Formula & Space group & Case & Functional & Remark & Result & experimental value \\
\hline
trigonal Li3Nb6O11 & P-3m1, #164 & - & r2SCAN meta-GGA & - & magnetic moment 0.15 μB/atom & - \\
orthorhombic ordered Mg0.5Zn0.5Se & Pmn2_1, #31 & - & r2SCAN+rVV10 & - & hole mass (along a) 0.48 m_e; hole mass (along c) 1.0 m_e; hole mass (along b) 2.6 m_e & - \\
rhombohedral Ag2Mn(BO3)2 & R-3, #148 & at 300 K & r2SCAN+U & - & frequency below which heat is carried (50%) 63 cm-1; frequency below which heat is carried (90%) 320 cm-1 & - \\
TiGe2 & Cmcm & - & r2SCAN meta-GGA & - & bulk modulus 116 GPa & - \\
TiFeIrZn & F-43m & - & r2SCAN meta-GGA & doubtful: the result may have an error that comes from the set-up or the analysis; without LO-TO splitting & highest zone-center phonon 216 cm-1 & - \\
trigonal Rb2NbF6 & P-3m1, #164 & - & r2SCAN meta-GGA & - & quadrupole coupling size (Nb) 71.4 MHz; highest NQR line (Nb) 11.9 MHz; field gradient Vzz (F) 4.52 ×10²¹ V/m²; field gradient's asymmetry (F) 0.76 & - \\
monoclinic Rb2KF6 & Pm, #6 & - & HSE06 hybrid DFT & - & sizes of the largest moments within atomic spheres (F) 0.49 μB & - \\
monoclinic Pb2VO(AsO4)2 & P2_1/c, #14 & - & r2SCAN+U & - & volume 13.4 Å³/atom & volume = 13.39 Å³/atom (293 K, diffraction) \\
tetragonal K3RuO3 & P4_2/mnm, #136 & - & r2SCAN meta-GGA & - & magnetic moment 0.00 μB/atom & - \\
tetragonal HfCo4Zn8 & I4/mmm, #139 & - & r2SCAN meta-GGA & - & site moments (Hf) 0.09 μB; site moments (Co) 1.53 μB & - \\
Ti8In4BN3 & P-3m1 & - & r2SCAN meta-GGA & - & resistivity times mean free path along worst axis 42.2 ×10⁻¹⁶ Ω m² & - \\
orthorhombic HfCrB4 & Cmmm, #65 & - & r2SCAN meta-GGA & - & shear modulus 224 GPa; Young's modulus 521 GPa & - \\
rhombohedral Ba3Lu4O9 & R3, #146 & - & HSE06 hybrid DFT & - & calculated band gap 5.00 eV & band gap = 5.64 eV (powder, diffuse reflectance) \\
tetragonal RhNi2Cu2Al5 & P4mm, #99 & - & PET-OMat-S (machine-learned potential) & without LO-TO splitting & highest zone-center phonon 372 cm-1 & - \\
Ag3CuAl2 & P4mm & (110) surface, 6.4 Å film & GAM & doubtful: it includes the strain energy of another functional's geometry & surface energy 1.17 J/m2 & - \\
monoclinic CaAlSiO4F & C2/c, #15 & electron transport & HSE06 + SOC & - & highest power factor over relaxation time (300 K) 2.9 ×10¹⁰ W/(m K² s); highest power factor over relaxation time (600 K) 8.0 ×10¹⁰ W/(m K² s); highest power factor over relaxation time (900 K) 14 ×10¹⁰ W/(m K² s) & - \\
MnSnSb2O8 & Cmmm & at 600 K & r2SCAN+U & - & lattice thermal conductivity (a) 13 W/(m K); lattice thermal conductivity (b) 7.4 W/(m K); lattice thermal conductivity (c) 14 W/(m K) & - \\
rhombohedral ScTi2W2MoC6 & R3m, #160 & - & r2SCAN meta-GGA & - & resistivity at 300 K of a square wire 8 nm wide in r2SCAN 104.6 μΩ cm & - \\
PbBi6O4(PO4)4 & P-1 & holes & HSE06 + SOC & - & Seebeck coefficient at 300 K (doping 1e+18 per cm³) 651 μV/K; Seebeck coefficient at 300 K (doping 1e+19 per cm³) 454 μV/K; Seebeck coefficient at 300 K (doping 1e+20 per cm³) 260 μV/K; Seebeck coefficient at 300 K (doping 1e+21 per cm³) 94 μV/K & - \\
hexagonal Hf2TaB6 & P6/mmm, #191 & - & r2SCAN meta-GGA & metallic, and in good metals electrons carry most of the heat & bulk over shear modulus 1.17; longitudinal sound speed 7.13 km/s; transverse sound speed 4.51 km/s; mean sound speed 4.96 km/s; Debye temperature 695 K; minimum lattice thermal conductivity 2.0 W/(m K) & - \\
ErFeO3 & Pnma & - & r2SCAN+U and HSE06 & - & strongest infrared line 324 cm-1; strongest infrared line's intensity 933 km/mol; total infrared intensity 4877 km/mol; highest polar longitudinal frequency 675 cm-1 & - \\
MnCo5Ga4 & C2/m & - & r2SCAN meta-GGA & - & magnetic moment 0.00 μB/atom & - \\
orthorhombic Ti3C2N & Immm, #71 & (010) surface plane, 8.5 Å film & r2SCAN meta-GGA & - & work function 3.72 eV & - \\
orthorhombic cobalt phosphosulfide (CoPS) & Pbca, #61 & at 300 K & r2SCAN meta-GGA & - & frequency below which heat is carried in 100 nm grains (50%) 166 cm-1; frequency below which heat is carried in 100 nm grains (90%) 272 cm-1 & - \\
ZrTiMn2Co2 & P-4m2 & - & r2SCAN meta-GGA & doubtful & density of states within about 0.4 eV of the Fermi level 0.869 states/eV per atom; spin polarisation near the Fermi level -12.93 %; largest spin moment on one atom 2.180 μB & - \\
rock-salt SrTe & Fm-3m & - & r2SCAN+rVV10 & - & mean Bader basin volume (Sr) 20.6 Å³; mean Bader basin volume (Te) 53.4 Å³ & - \\
layered LiFe(SO4)(OH) & - & - & r2SCAN+U & - & density 3.18 g/cm³ & - \\
orthorhombic ordered Hg0.5Zn0.5Se & Pna2_1, #33 & - & r2SCAN+rVV10 & - & elastic constant (C11) 85.6 GPa; elastic constant (C12) 49.9 GPa; elastic constant (C13) 39.6 GPa; elastic constant (C22) 87.3 GPa; elastic constant (C23) 41.1 GPa; elastic constant (C33) 106 GPa & - \\
orthorhombic Y5ScCu6 & Immm, #71 & - & r2SCAN meta-GGA & - & width of hyperbolic range 0.00 eV; mean interband ε2 from 800 to 2500 nm 31 & - \\
triclinic C14H6Mn2O6 & P-1, #2 & at 6 GPa & r2SCAN+rVV10 & doubtful & hole mass (harmonic mean over directions) 8.286 m_e & - \\
triclinic Ba2YbUO6 & P-1, #2 & - & r2SCAN+U & - & electrons per atom (filled shells, U 6d) 1.6; band centre from the valence band top (filled shells, U 6d) -3.84 eV; electrons per atom (filled shells, U 5f) 2.6; band centre from the valence band top (filled shells, U 5f) -1.60 eV; electrons per atom (filled shells, O 2p) 4.9; band centre from the valence band top (filled shells, O 2p) -2.86 eV & - \\
rhombohedral Mg4AuCu2Ga & R-3m, #166 & - & MACE-MPA-0 (machine-learned potential) & - & bulk modulus 61 GPa & - \\